We ran r²SCAN+rVV10 with HSE06 band edges on Sb on the Ge site in BaCu2GeSe4 in P3121, #152 and found that its zero-phonon line energy E_ZPL for capture of a hole by the defect with charge 0 is 0.87 eV, its relaxation energy for hole capture in charge state 0 is 0.20 eV, its average phonon energy for hole capture in charge state 0 is 19 meV, its S (Huang–Rhys, lower bound) for h⁺ capture at q = 0 is 10.4, its classical barrier for nonradiative hole capture in charge state 0 is 0.57 eV and its luminescence peak if a centre of charge 0 captures a hole radiatively is 0.67 eV. When NaGaAs in C2/m, #12 (-1% biaxial strain in the (001) plane) is calculated with B3LYP, the lowest zone-centre optic mode frequency (negative when imaginary) is 83.05 1/cm. When Ga substituting for Fe (next to 8 Fe) in Fe11Si5 in Pm-3m (1 in 22) is calculated with DFT (r2SCAN), the substitution energy is 0.63 eV. When Tl2MnI2Br4 in C2/m, #12 is calculated with r²SCAN+U+rVV10, the average Bader volume per Tl atom is 32.8 Å3, the average Bader volume per Mn atom is 11.0 Å3, the average Bader volume per I atom is 40.5 Å3 and the average Bader volume per Br atom is 32.5 Å3. When double perovskite LiPr2RuO6 is calculated with DFT (r2SCAN), the electron effective mass is 3.00 m₀. We ran DFT (r2SCAN) on AgMgF6 in P-1, #2 and found that its V/N is 12.4 Å3/atom. When Al2GeO in I-42d, #122 is calculated with DFT (r2SCAN) (remark: has imaginary modes), the minimum phonon frequency (negative if imaginary) is -55 1/cm. We ran DFT (r2SCAN) on Sr12Au6N in R-3 and found that its N-site Vzz is 0.44 ×10²¹ V/m², its ηQ(N) is 0.00, its abs(CQ) for N is 0.219 MHz and its highest ν_NQR(N) is 0.164 MHz. When Cs7TaO6 in Ibam, #72 is calculated with r²SCAN+rVV10, the V/N is 27.2 Å3/atom. When orthorhombic ZrGe2(010) covered by cubic TiW(110) [bcc (110)] is calculated with r²SCAN+rVV10, the work of separation is 4.06 J/m^2, the shortest nearest-neighbor distance across the interface is 2.52 Å and the work function of the film minus that of the substrate is -0.66 eV. Experimentally, KNbS2 (P63/mmc) has a volume of 19.65 Å³/atom (diffraction). We ran DFT (PBEsol) on KNbS2 in P-6m2, #187 and found that its V/N is 19.5 Å3/atom. When ZrAlB4 in P6/mmm, #191 is calculated with DFT (r2SCAN), the ⟨q_Bader⟩(Zr) is 1.50 e, the ⟨q_Bader⟩(Al) is 2.36 e and the ⟨q_Bader⟩(B) is -0.97 e.